Computed values

Compound, Space group, Theory, Mean static permittivity, Mean polar phonon [meV], Mean phonon [meV], expt.
GaAl3N4, Pmn21, DFT (r2SCAN), 8.5, 106, 63, -
HZO (HfZrO4), P21, DFT (r2SCAN), 23.0, 77, 46, "Hf0.5Zr0.5O2 (ferroelectric orthorhombic, Pca21): static permittivity 40 (film, 10 nm, C-V measurement)"